First-principles data

Formula & Symmetry & System & Method & Remark & Result & expt. \\
\hline
InSbCl₆ & P312, trigonal & - & HSE06+D3(BJ) & - & calculated largest E_g near the Fermi energy 3.701 eV; calculated HOMO-LUMO energy gap ΔE_HL 3.701 eV & - \\
ordered Cd₀.₂₅Zn₀.₇₅S & Cm, monoclinic & neutral vacant S site (site 3 of 4), 32-atom cell & optB86b-vdW & - & calculated largest E_g near the Fermi energy 1.465 eV; calculated HOMO-LUMO energy gap ΔE_HL 1.465 eV & Cd0.25Zn0.75S (alloy, P63mc): band gap 3.2 eV (film, optical absorption) \\
stillwellite-type barium borophosphate & - & - & DFT (r2SCAN) & - & calculated largest E_g near the Fermi energy 6.424 eV; calculated HOMO-LUMO energy gap ΔE_HL 6.424 eV & - \\
Li₂Ba₂ZrS₅ & C2/m, monoclinic & Pt substitutional on Li, 1 in 6 & DD-r2SCANH & doubtful & calculated largest E_g near the Fermi energy 1.478 eV & - \\
In₄Ga₃BP₈ & P2, monoclinic & Pb substitutional on Ga (site 2 of 3), 1 in 6 & WC & - & calculated largest E_g near the Fermi energy 0.347 eV; calculated HOMO-LUMO energy gap ΔE_HL 0.000 eV & - \\
A-type gadolinium oxide & - & Na substitutional on Gd, 8.33% Na & DFT (PBEsol) & - & calculated largest E_g near the Fermi energy 2.815 eV; calculated HOMO-LUMO energy gap ΔE_HL 0.000 eV & undoped Gd2O3 (Ia-3): band gap 5.4 eV (at an unstated temperature) \\
KAgCl₃ & C2/c, monoclinic & neutral vacant Cl site (2-fold site), 30-atom cell & PBE0-1/3 & doubtful: the moment doesn't fit the electron count, so bands are partly filled on this k-mesh & calculated largest E_g near the Fermi energy 2.714 eV; calculated HOMO-LUMO energy gap ΔE_HL 0.000 eV; net μ_spin per cell 2.001 μ_B; maximum site-projected spin moment 0.264 μ_B & - \\
Mg₂Sn₂PAs₃ & C2, monoclinic & - & DSH & - & calculated largest E_g near the Fermi energy 1.604 eV; calculated HOMO-LUMO energy gap ΔE_HL 1.604 eV & - \\
galena (lead sulfide) & - & Ca substitutional on Pb, 1 in 27 & TASK & - & calculated largest E_g near the Fermi energy 1.545 eV; calculated HOMO-LUMO energy gap ΔE_HL 1.545 eV & undoped PbS (cubic, Fm-3m): band gap 0.41 eV (298 K) \\
CsFeMo₂O₈ & P3̄, trigonal & - & hybrid DFT (HSE06) & not the ground state & calculated largest E_g near the Fermi energy 3.765 eV; calculated HOMO-LUMO energy gap ΔE_HL 3.765 eV; maximum site-projected spin moment 4.207 μ_B & - \\
germanium selenide & Cm, monoclinic & neutral vacant Se site (4-fold site), 30-atom cell & TASK & - & calculated largest E_g near the Fermi energy 0.850 eV; calculated HOMO-LUMO energy gap ΔE_HL 0.850 eV & undoped GeSe (orthorhombic): band gap 1.2 eV (approximate value) \\
BaHfAs₂O₈ & P3̄, trigonal & - & TPSS & - & calculated largest E_g near the Fermi energy 4.443 eV; calculated HOMO-LUMO energy gap ΔE_HL 4.443 eV & - \\
Al₅P₂As₂Sb & R3m, rhombohedral & - & hybrid DFT (HSE06) & - & calculated largest E_g near the Fermi energy 0.933 eV; calculated HOMO-LUMO energy gap ΔE_HL 0.933 eV & - \\
ordered CdS₀.₅Te₀.₅ & R3m, rhombohedral & neutral Cd antisite on the Te site (site 2 of 4), 48-atom cell & r2SCAN0 & doubtful: the moment doesn't fit the electron count, so bands are partly filled on this k-mesh & calculated largest E_g near the Fermi energy 0.522 eV; calculated HOMO-LUMO energy gap ΔE_HL 0.000 eV; net μ_spin per cell 1.5 μ_B; maximum site-projected spin moment 0.193 μ_B & - \\
Cd₂Zn₂S₃Te & R3m, rhombohedral & Se substitutional on Te, 1 in 4 & hybrid DFT (HSE06) & - & calculated largest E_g near the Fermi energy 0.759 eV; calculated HOMO-LUMO energy gap ΔE_HL 0.759 eV & - \\
Sn₂Ge₃SiN₈ & Imm2, orthorhombic & - & B1WC & - & calculated largest E_g near the Fermi energy 2.187 eV; calculated HOMO-LUMO energy gap ΔE_HL 2.187 eV & - \\
Cu2O & Pn-3m & - & hybrid DFT (HSE06) & - & calculated largest E_g near the Fermi energy 2.082 eV; calculated HOMO-LUMO energy gap ΔE_HL 2.082 eV & band gap 2.1 eV (298 K) \\
Cd₁₈SnSe₁₇ & R3m, rhombohedral & - & r2SCAN+D3(BJ)-ATM & - & calculated largest E_g near the Fermi energy 0.234 eV; calculated HOMO-LUMO energy gap ΔE_HL 0.000 eV & - \\
sodium hexatitanate & C2/m, monoclinic & Pb substitutional on Na, 1 in 4 & DFT (PBEsol) & - & calculated largest E_g near the Fermi energy 2.787 eV; calculated HOMO-LUMO energy gap ΔE_HL 0.000 eV & undoped Na2Ti6O13 (C2/m): band gap 3.5 eV (powder) \\
orthorhombic silicon disulfide & - & Pb substitutional on Si, 6.25% Pb & TM & - & calculated largest E_g near the Fermi energy 1.736 eV; calculated HOMO-LUMO energy gap ΔE_HL 1.736 eV & - \\
In₇P₅As₂ & I4̄m2, tetragonal & Ge substitutional on In (site 2 of 4), 1 in 14 & hybrid DFT (HSE06) & - & calculated largest E_g near the Fermi energy 0.693 eV; calculated HOMO-LUMO energy gap ΔE_HL 0.000 eV & - \\
SiSTe & P1̄, triclinic & - & rev-vdW-DF2 & - & calculated largest E_g near the Fermi energy 1.682 eV; calculated HOMO-LUMO energy gap ΔE_HL 1.682 eV & - \\
Sn₄PtS₈Se₂ & P3m1, trigonal & - & DD-RSH-CAM & - & calculated largest E_g near the Fermi energy 1.072 eV; calculated HOMO-LUMO energy gap ΔE_HL 1.072 eV & - \\
SrSnO3 & Imma & - & hybrid DFT (HSE06) & - & calculated largest E_g near the Fermi energy 3.549 eV; calculated HOMO-LUMO energy gap ΔE_HL 3.549 eV & SrSnO3 (perovskite, Pnma): optical gap 4.06 eV \\
Cd2HgZnSe4 & P-4m2 & neutral Cd vacancy, 32-atom cell & hybrid DFT (HSE06) & doubtful: the run may have ended in a false, metastable or unconverged electronic or spin state & calculated largest E_g near the Fermi energy 1.143 eV & - \\
La₂Cd₂PSbO₂ & P4mm, tetragonal & S substitutional on O, 1 in 8 & hybrid DFT (HSE06) & - & calculated largest E_g near the Fermi energy 1.341 eV; calculated HOMO-LUMO energy gap ΔE_HL 1.341 eV & - \\
Ga3Al2B3P8 & P222 & neutral B-on-Al antisite, 32-atom cell & DFT (r2SCAN) & - & calculated largest E_g near the Fermi energy 1.111 eV; calculated HOMO-LUMO energy gap ΔE_HL 1.111 eV & - \\
LaTeO₄F & C2/m, monoclinic & - & hybrid DFT (HSE06) & - & calculated largest E_g near the Fermi energy 5.142 eV; calculated HOMO-LUMO energy gap ΔE_HL 5.142 eV & - \\
Cs₂SbSnH & P1̄, triclinic & - & hybrid DFT (HSE06) & - & calculated largest E_g near the Fermi energy 0.887 eV; calculated HOMO-LUMO energy gap ΔE_HL 0.887 eV & - \\
Ga2Al3P2Sb3 & R3m & neutral Ga vacancy (site 1 of 2), 40-atom cell & hybrid DFT (HSE06) & - & calculated largest E_g near the Fermi energy 0.553 eV; calculated HOMO-LUMO energy gap ΔE_HL 0.000 eV & - \\
orthorhombic silicon diphosphide & Pnma, orthorhombic & Ge substitutional on P (site 1 of 4), 1 in 32 & DD-RSH-CAM & doubtful & calculated largest E_g near the Fermi energy 0.872 eV & undoped SiP2 (Pnma): optical gap 2.06 eV (5.5 K, A-exciton photoluminescence) \\
monoclinic lanthanum tantalate & P2₁/c, monoclinic & Sn substitutional on Ta, 25% Sn & r2SCAN+rVV10 & - & calculated largest E_g near the Fermi energy 4.124 eV; calculated HOMO-LUMO energy gap ΔE_HL 0.000 eV & - \\